First-principles data

## monoclinic C₄H₉B₅La₂O₁₅ [Cc]
r2SCAN+rVV10 results
cell volume per atom: 10 A^3/atom
expt.: volume = 10.03 Å³/atom (293 K, diffraction)

## monoclinic MnTiVSe₄ [Cm], T = 300 K
r²SCAN results
50% thermal conductivity accumulation frequency at 100 nm grain size: 63 cm^-1
90% thermal conductivity accumulation frequency at 100 nm grain size: 140 cm^-1

## tetragonal Cu₂PdSiTe₄ [I4̄2m], neutral Cu_Si, 32 atoms/cell
r²SCAN results
avg. 1NN radial relaxation around the defect (+ outward, − inward): -0.013 Å
max. displacement of host atoms: 0.062 Å

## amorphous tantalum zirconium oxide (Zr/(Ta+Zr) = 0.33)
r2SCAN with HSE06's shift results
remark: a learned potential made the glass
calculated optical band gap (Tauc): 4.813 eV
n at 633 nm: 2.148